Computed values

- BaLaAuSeS2 (space group Cmcm), La-site Mg, optimal growth conditions for forming the defect: r²SCAN+rVV10 with HSE06 band edges formation energy (E_F = E_g/2) 0.66 eV
- LaGaPoO6 (space group P-31c): DFT (r2SCAN) average La Bader charge 2.31 e, average Ga Bader charge 2.01 e, average Po Bader charge 3.01 e, average O Bader charge -1.22 e
- NaNbO3 (space group Pnma): r²SCAN shifted to the HSE06 gap long-wavelength index of refraction 2.23, high-frequency dielectric constant 4.99, 589 nm refractive index 2.34, Δn (long-wavelength limit) 0.011, Δn at 589 nm 0.015, Abbe value 16
- Zr2TiSe6 (space group C2/m), (20-1) surface, ending in 3 Se over Zr2Ti: r²SCAN+rVV10 cleavage energy E_cl 21.1 meV/Å², direction-averaged surface stress (tensile positive) 0.0 N/m
- Pt3Si(11-1) [C2/m] on a VN(100) [Fm-3m] substrate: r²SCAN+rVV10 interfacial work of separation 1.94 J/m², closest atomic contact across the interface 2.08 angstrom, Φ(Pt3Si) − Φ(VN) 1.51 eV
- YCu2InO4 (space group P-3m1), mobile electrons: r²SCAN + SOC (remark: The undoped crystal's own electrons and holes change the coefficient by 10 μV/K or more up to 10¹⁸ per cm³ at 900 K, and the second set's often at heavier doping and lower temperature too. Those values hang on the gap, and on giving electrons and holes the same relaxation time. r2SCAN usually makes a gap too narrow. HSE06 gives these bands a gap of 1.89 eV) maximum S²σ/τ at 300 K 3.8 ×10¹⁰ W/(m K² s), maximum S²σ/τ at 600 K 9.1 ×10¹⁰ W/(m K² s), maximum S²σ/τ at 900 K 14 ×10¹⁰ W/(m K² s)
- Ti3Zn2Al (space group Cmmm): hybrid DFT (HSE06) frequency of the lowest Γ-point optical mode (negative values denote imaginary frequencies) 134.8 cm^-1
- GaxIn1−xTaO4 (x = 0.9) (space group P2/c), configurationally random alloy: DFT (r2SCAN) E_mix 5.6 meV per atom, regular solution parameter Ω 0.373 eV per shared site, D_calc 8.22 g/cc, relative volume deviation from Vegard's law 0.0 %
- amorphous Zn-Sn-Hf-O (cation ratio Zn:Sn:Hf = 43:40:17): r²SCAN+rVV10 (remark: a learned potential made the glass) harmonic phonon specific heat at 500 K 0.441 J/g·K, harmonic phonon specific heat at 600 K 0.455 J/g·K
- Ba2Au3In4Bi (space group P-4m2): DFT (r2SCAN) electron occupation of the 5p subshell per barium atom 6.0, centroid of the occupied Ba 5p PDOS (E_F = 0) -13.97 eV, electron occupation of the 5d subshell per gold atom 9.7, centroid of the occupied Au 5d PDOS (E_F = 0) -4.59 eV, electron occupation of the 5s subshell per indium atom 1.4, centroid of the occupied In 5s PDOS (E_F = 0) -5.32 eV
- SrLaScO4 (space group I4mm): r²SCAN shifted to the HSE06 gap long-wavelength index of refraction 1.99, high-frequency dielectric constant 3.96, 589 nm refractive index 2.03, Δn (long-wavelength limit) 0.035, Δn at 589 nm 0.035, Abbe value 37
- BaMg3GeN4 (space group Cm): DFT (r2SCAN) maximum polar-mode LO frequency ω_LO 769 cm^-1
- BaMn2FeSi2O9 (space group C2): r²SCAN+U shifted to the HSE06 gap calculated onset–gap separation (E_onset − E_gap) 0.16 eV, lowest photon energy with direct absorption coefficient α_dir ≥ 10 μm⁻¹ 3.44 eV, 589 nm absorption coefficient due to k-conserving transitions 0.00 per μm, ideal PCE at 0.5 μm absorber thickness (direct transitions only) 14.6 %
- Ag5GaAl6 (space group C2/m): DFT (r2SCAN) CIE L* 89, a* 3, color parameter b* 0.00, colour coordinate C* (CIELAB) 4
- LiBaBO3 (space group P21/c): DFT (r2SCAN) elastic modulus c46 9.0 GPa
- BaAs (space group P-62m): hybrid DFT (HSE06) calculated electronic band gap 0.96 eV
- Sm3MnGaS7 (space group P63), at 600 K: DFT (r2SCAN) frequency below which phonons contribute 50% of κ_L 35 cm^-1, frequency below which phonons contribute 90% of κ_L 74 cm^-1
- Sc3AlO (space group Cmcm): DFT (r2SCAN) unscreened intraband plasma energy 3.31 eV, minimum unscreened plasma energy over polarizations 1.57 eV, lowest plasmon energy ħω_pl 14.09 eV, solar absorptance of an opaque sample 50 %, luminous transmittance T_lum for a 10 nm thin film 35 %, hyperbolic window width 0.00 eV
- TlTaS3 (space group Pnma), based on the r2SCAN crystal structure: G₀W₀@HSE06 calculated electronic band gap 1.40 eV [measured: band gap 0.78 eV (chain structure of edge-sharing double octahedra, powder, optical measurement)]
- C12H5Cl5 (space group P-1): r²SCAN+rVV10 hull distance 226 meV per atom, cohesive energy (E_coh) 5.10 eV per atom, D_calc 1.78 g/cc
- amorphous SiO2, Si-site Ir: hybrid DFT (HSE06) (remark: this method missed its lab check; a learned potential made the glass; HSE06 spreads holes too much in silica) σ[ε_vert(+1→0) − E_VBM] over sites 0.58 eV, σ[ε_vert(0→+1) − E_VBM] over sites 0.42 eV, σ[ε_vert(0→-1) − E_VBM] over sites 0.11 eV, σ[ε_vert(-1→0) − E_VBM] over sites 0.12 eV, σ[ε_vert(-2→-1) − E_VBM] over sites 0.83 eV
- MnAlCr2Se6 (space group R3), at 300 K: DFT (r2SCAN) frequency below which phonons contribute 50% of κ_L 55 cm^-1, frequency below which phonons contribute 90% of κ_L 111 cm^-1
- Y3InGa (space group Fmm2): DFT (r2SCAN) hull distance 0.0 meV per atom, cohesive energy (E_coh) 4.16 eV per atom, D_calc 5.57 g/cc
- CsUF6 (space group R-3): SOGGA elastic stiffness c44 3.15 GPa, maximum spin magnetic moment on a single atom 1.069 μ_B, Poisson's ratio (Hill) 0.258, longitudinal wave speed c_L in a polycrystal 1.916 km s⁻¹, transverse elastic wave velocity in the polycrystal 1.094 km s⁻¹, θ_D^el 134.7 K